Calculated properties

Crystal & Symmetry & System & experimental value & Theory & Remark & Result \\
\hline
Heusler InCu$_2$Zr & - & P = 2 GPa & - & PBEsol & - & lowest optical phonon at the zone centre (negative if imaginary) 141.4 cm⁻¹; mean linear thermal expansion coefficient at 300 K 11.30 10⁻⁶/K; mean Grüneisen parameter at 300 K 1.896; heat capacity at constant pressure at 300 K 98.36 J/(mol K); entropy at 298.15 K 146.84 J/(mol K) \\
monoclinic lanthanum orthotantalate (LaTaO$_4$) & #13 & - & LaTaO4 (layered perovskite): linear thermal expansion coefficient = 5.33 10⁻⁶/K (dilatometry) & PBEsol & - & lowest optical phonon at the zone centre (negative if imaginary) 104.1 cm⁻¹; mean linear thermal expansion coefficient at 300 K 7.014 10⁻⁶/K; mean Grüneisen parameter at 300 K 1.268; heat capacity at constant pressure at 300 K 118.02 J/(mol K); entropy at 298.15 K 126.30 J/(mol K) \\
cubic In$_2$Ti$_6$O & #225 & - & - & PET-OMAD-S (machine-learned potential) & - & lowest optical phonon at the zone centre (negative if imaginary) 104.9 cm⁻¹; mean linear thermal expansion coefficient at 300 K 11.67 10⁻⁶/K; mean Grüneisen parameter at 300 K 1.846; heat capacity at constant pressure at 300 K 206.91 J/(mol K); entropy at 298.15 K 250.47 J/(mol K) \\
orthorhombic dipotassium ditelluride (KTe) & #55 & - & - & r²SCAN & - & lowest optical phonon at the zone centre (negative if imaginary) 28.15 cm⁻¹; mean linear thermal expansion coefficient at 300 K 38.17 10⁻⁶/K; mean Grüneisen parameter at 300 K 1.648; heat capacity at constant pressure at 300 K 3.116 k_B per atom; entropy at 298.15 K 5.875 k_B per atom \\
tetragonal PtTi$_2$W & #123 & - & - & PET-OMAD-S (machine-learned potential) & - & lowest optical phonon at the zone centre (negative if imaginary) 120.3 cm⁻¹; mean linear thermal expansion coefficient at 300 K 8.772 10⁻⁶/K; mean Grüneisen parameter at 300 K 1.980; heat capacity at constant pressure at 300 K 95.04 J/(mol K); entropy at 298.15 K 132.48 J/(mol K) \\
orthorhombic NbTa & #65 & - & - & PET-OMAD-S (machine-learned potential) & - & lowest optical phonon at the zone centre (negative if imaginary) 96.67 cm⁻¹; mean linear thermal expansion coefficient at 300 K 7.769 10⁻⁶/K; mean Grüneisen parameter at 300 K 1.646; heat capacity at constant pressure at 300 K 48.90 J/(mol K); entropy at 298.15 K 80.88 J/(mol K) \\
tetragonal Al$_4$InN$_5$ & #82 & - & - & PET-OMAD-S (machine-learned potential) & - & lowest optical phonon at the zone centre (negative if imaginary) 190.2 cm⁻¹; mean linear thermal expansion coefficient at 300 K 3.333 10⁻⁶/K; mean Grüneisen parameter at 300 K 0.760; heat capacity at constant pressure at 300 K 163.7 J/(mol K); entropy at 298.15 K 129.3 J/(mol K) \\
orthorhombic molybdenum diboride (MoB$_2$) & #59 & - & MoB2 (AlB2 type, P6/mmm): linear thermal expansion coefficient = 7.7 10⁻⁶/K & PBEsol & - & lowest optical phonon at the zone centre (negative if imaginary) 231.5 cm⁻¹; mean linear thermal expansion coefficient at 300 K 4.060 10⁻⁶/K; mean Grüneisen parameter at 300 K 1.273; heat capacity at constant pressure at 300 K 48.33 J/(mol K); entropy at 298.15 K 35.67 J/(mol K) \\
cubic CoMn$_3$ & #221 & - & - & PBEsol & doubtful & lowest optical phonon at the zone centre (negative if imaginary) 139.8 cm⁻¹; mean linear thermal expansion coefficient at 300 K 9.066 10⁻⁶/K; mean Grüneisen parameter at 300 K 2.168; heat capacity at constant pressure at 300 K 96.88 J/(mol K); entropy at 298.15 K 108.88 J/(mol K) \\
orthorhombic Ga$_2$AlN$_3$ & #44 & - & - & PBEsol & - & lowest optical phonon at the zone centre (negative if imaginary) 174.3 cm⁻¹; mean linear thermal expansion coefficient at 300 K 3.573 10⁻⁶/K; mean Grüneisen parameter at 300 K 0.815; heat capacity at constant pressure at 300 K 101.82 J/(mol K); entropy at 298.15 K 86.52 J/(mol K) \\
orthorhombic Sc$_3$Se & #63 & - & - & PET-OMAD-S (machine-learned potential) & - & lowest optical phonon at the zone centre (negative if imaginary) 94.39 cm⁻¹; mean linear thermal expansion coefficient at 300 K 12.19 10⁻⁶/K; mean Grüneisen parameter at 300 K 1.271; heat capacity at constant pressure at 300 K 95.48 J/(mol K); entropy at 298.15 K 129.64 J/(mol K) \\
cubic Ti$_3$MgN & #221 & - & - & PET-OMAD-S (machine-learned potential) & - & lowest optical phonon at the zone centre (negative if imaginary) 210.8 cm⁻¹; mean linear thermal expansion coefficient at 300 K 6.247 10⁻⁶/K; mean Grüneisen parameter at 300 K 1.080; heat capacity at constant pressure at 300 K 104.95 J/(mol K); entropy at 298.15 K 111.35 J/(mol K) \\
IrRh & R-3m & - & - & PBEsol & - & lowest optical phonon at the zone centre (negative if imaginary) 132.0 cm⁻¹; mean linear thermal expansion coefficient at 300 K 6.762 10⁻⁶/K; thermal expansion coefficient across the c axis at 300 K 6.319 10⁻⁶/K; thermal expansion coefficient along the c axis at 300 K 7.649 10⁻⁶/K; mean Grüneisen parameter at 300 K 2.382; heat capacity at constant pressure at 300 K 49.54 J/(mol K) \\
tetragonal GaInS$_2$ & #140 & - & - & PBEsol & - & lowest optical phonon at the zone centre (negative if imaginary) 38.80 cm⁻¹; mean linear thermal expansion coefficient at 300 K 20.14 10⁻⁶/K; thermal expansion coefficient across the c axis at 300 K 25.87 10⁻⁶/K; thermal expansion coefficient along the c axis at 300 K 8.692 10⁻⁶/K; mean Grüneisen parameter at 300 K 1.359; heat capacity at constant pressure at 300 K 94.36 J/(mol K) \\
tetragonal RhMo & #123 & - & - & PET-OMAD-S (machine-learned potential) & - & lowest optical phonon at the zone centre (negative if imaginary) 156.7 cm⁻¹; mean linear thermal expansion coefficient at 300 K 10.09 10⁻⁶/K; thermal expansion coefficient across the c axis at 300 K 9.543 10⁻⁶/K; thermal expansion coefficient along the c axis at 300 K 11.17 10⁻⁶/K; mean Grüneisen parameter at 300 K 2.899; heat capacity at constant pressure at 300 K 48.48 J/(mol K) \\
A15 PtTa$_3$ & - & - & - & r²SCAN & - & lowest optical phonon at the zone centre (negative if imaginary) 63.01 cm⁻¹; mean linear thermal expansion coefficient at 300 K 5.790 10⁻⁶/K; mean Grüneisen parameter at 300 K 1.754; heat capacity at constant pressure at 300 K 100.20 J/(mol K); entropy at 298.15 K 160.72 J/(mol K) \\
AgAl3 & Pmmm & - & - & PET-OMAD-S (machine-learned potential) & - & lowest optical phonon at the zone centre (negative if imaginary) 103.2 cm⁻¹; mean linear thermal expansion coefficient at 300 K 19.15 10⁻⁶/K; mean Grüneisen parameter at 300 K 2.146; heat capacity at constant pressure at 300 K 96.48 J/(mol K); entropy at 298.15 K 129.12 J/(mol K) \\
ScYN2 & P2/m & - & - & r²SCAN & - & lowest optical phonon at the zone centre (negative if imaginary) 130.1 cm⁻¹; mean linear thermal expansion coefficient at 300 K 8.925 10⁻⁶/K; mean Grüneisen parameter at 300 K 1.952; heat capacity at constant pressure at 300 K 81.20 J/(mol K); entropy at 298.15 K 75.76 J/(mol K) \\
hexagonal hafnium(III) nitride (HfN) & #194 & - & HfN (Fm-3m): linear thermal expansion coefficient = 6.9 10⁻⁶/K (293 to 1373 K, porosity 3.1%), heat capacity = 40.4 J/(mol K); HfN (fcc, Fm-3m): linear thermal expansion coefficient = 6.9 10⁻⁶/K & PET-OMAD-S (machine-learned potential) & - & lowest optical phonon at the zone centre (negative if imaginary) 123.8 cm⁻¹; mean linear thermal expansion coefficient at 300 K 8.346 10⁻⁶/K; thermal expansion coefficient across the c axis at 300 K 5.330 10⁻⁶/K; thermal expansion coefficient along the c axis at 300 K 14.38 10⁻⁶/K; mean Grüneisen parameter at 300 K 2.151; heat capacity at constant pressure at 300 K 40.12 J/(mol K) \\
cubic InAgLaSr & #216 & - & - & PBEsol & - & lowest optical phonon at the zone centre (negative if imaginary) 56.83 cm⁻¹; mean linear thermal expansion coefficient at 300 K 15.16 10⁻⁶/K; mean Grüneisen parameter at 300 K 1.411; heat capacity at constant pressure at 300 K 102.24 J/(mol K); entropy at 298.15 K 207.60 J/(mol K) \\
tetragonal NbHfCN & #123 & - & - & r²SCAN & - & lowest optical phonon at the zone centre (negative if imaginary) 171.4 cm⁻¹; mean linear thermal expansion coefficient at 300 K 6.189 10⁻⁶/K; thermal expansion coefficient across the c axis at 300 K 6.125 10⁻⁶/K; thermal expansion coefficient along the c axis at 300 K 6.318 10⁻⁶/K; mean Grüneisen parameter at 300 K 1.936; heat capacity at constant pressure at 300 K 78.72 J/(mol K) \\
pyrite-type ruthenium(IV) sulfide (RuS2) & - & P = 6 GPa & RuS2 (Pa-3) at ambient pressure: heat capacity = 60.81 J/(mol K) (powder, 298.15 K, adiabatic calorimetry); RuS2 (cubic, Pa-3) at ambient pressure: standard entropy = 48 J/(mol K) (298 K) & PET-OMAD-S (machine-learned potential) & - & lowest optical phonon at the zone centre (negative if imaginary) 177.8 cm⁻¹; mean linear thermal expansion coefficient at 300 K 6.081 10⁻⁶/K; mean Grüneisen parameter at 300 K 1.566; heat capacity at constant pressure at 300 K 62.01 J/(mol K); entropy at 298.15 K 55.11 J/(mol K) \\
trigonal magnesium germanium nitride (MgGeN$_2$) & #156 & - & - & PET-OMAD-S (machine-learned potential) & - & lowest optical phonon at the zone centre (negative if imaginary) 121.7 cm⁻¹; mean linear thermal expansion coefficient at 300 K 5.687 10⁻⁶/K; thermal expansion coefficient across the c axis at 300 K 5.897 10⁻⁶/K; thermal expansion coefficient along the c axis at 300 K 5.269 10⁻⁶/K; mean Grüneisen parameter at 300 K 0.946; heat capacity at constant pressure at 300 K 71.12 J/(mol K) \\
tetragonal Hg$_2$CuBS$_4$ & #82 & - & - & PET-OMAD-S (machine-learned potential) & - & lowest optical phonon at the zone centre (negative if imaginary) 38.62 cm⁻¹; mean linear thermal expansion coefficient at 300 K 7.419 10⁻⁶/K; mean Grüneisen parameter at 300 K 0.922; heat capacity at constant pressure at 300 K 174.32 J/(mol K); entropy at 298.15 K 257.68 J/(mol K) \\
half-Heusler BiPtLu & - & - & - & PBEsol & - & lowest optical phonon at the zone centre (negative if imaginary) 120.0 cm⁻¹; mean linear thermal expansion coefficient at 300 K 9.777 10⁻⁶/K; mean Grüneisen parameter at 300 K 1.787; heat capacity at constant pressure at 300 K 74.46 J/(mol K); entropy at 298.15 K 130.98 J/(mol K) \\
cubic TaAu$_3$Te$_4$ & #215 & - & - & r²SCAN & - & lowest optical phonon at the zone centre (negative if imaginary) 34.39 cm⁻¹; mean Grüneisen parameter at 300 K 0.808; heat capacity at constant pressure at 300 K 196.00 J/(mol K); entropy at 298.15 K 377.84 J/(mol K) \\
Ca2MgNBi & P4/mmm & - & - & r²SCAN & - & lowest optical phonon at the zone centre (negative if imaginary) 78.46 cm⁻¹; mean linear thermal expansion coefficient at 300 K 13.35 10⁻⁶/K; thermal expansion coefficient across the c axis at 300 K 13.66 10⁻⁶/K; thermal expansion coefficient along the c axis at 300 K 12.72 10⁻⁶/K; mean Grüneisen parameter at 300 K 1.471; heat capacity at constant pressure at 300 K 114.45 J/(mol K) \\
orthorhombic AgYBaS$_3$ & #63 & - & - & PBEsol & - & lowest optical phonon at the zone centre (negative if imaginary) 56.03 cm⁻¹; mean linear thermal expansion coefficient at 300 K 15.94 10⁻⁶/K; mean Grüneisen parameter at 300 K 1.620; heat capacity at constant pressure at 300 K 143.94 J/(mol K); entropy at 298.15 K 213.24 J/(mol K); mean electronic relative permittivity 6.766 \\
cubic TaHfBa$_2$O$_6$ & #225 & - & - & PET-OMAD-S (machine-learned potential) & - & lowest optical phonon at the zone centre (negative if imaginary) 107.7 cm⁻¹; mean linear thermal expansion coefficient at 300 K 8.189 10⁻⁶/K; mean Grüneisen parameter at 300 K 1.790; heat capacity at constant pressure at 300 K 210.0 J/(mol K); entropy at 298.15 K 243.9 J/(mol K) \\
orthorhombic Cd$_3$BeSe$_2$Te$_2$ & #35 & - & - & PBEsol & - & lowest optical phonon at the zone centre (negative if imaginary) 38.83 cm⁻¹; mean linear thermal expansion coefficient at 300 K 5.649 10⁻⁶/K; mean Grüneisen parameter at 300 K 0.615; heat capacity at constant pressure at 300 K 188.08 J/(mol K); entropy at 298.15 K 323.92 J/(mol K) \\
cotunnite-type PbBr2 & Pnma & at 4 GPa & PbBr2 (Pnma) at ambient pressure: heat capacity = 79.5 J/(mol K) (297 K), standard entropy = 161.5 J/(mol K) (298.15 K, evaluated compilation) & PET-OMAD-S (machine-learned potential) & - & lowest optical phonon at the zone centre (negative if imaginary) 25.80 cm⁻¹; mean linear thermal expansion coefficient at 300 K 17.83 10⁻⁶/K; mean Grüneisen parameter at 300 K 1.672; heat capacity at constant pressure at 300 K 75.42 J/(mol K); entropy at 298.15 K 146.16 J/(mol K) \\
CaAg2Te2 & P-3m1 & - & - & PBEsol & - & lowest optical phonon at the zone centre (negative if imaginary) 42.41 cm⁻¹; mean linear thermal expansion coefficient at 300 K 19.04 10⁻⁶/K; thermal expansion coefficient across the c axis at 300 K 27.47 10⁻⁶/K; mean Grüneisen parameter at 300 K 1.869; heat capacity at constant pressure at 300 K 125.85 J/(mol K); entropy at 298.15 K 238.05 J/(mol K) \\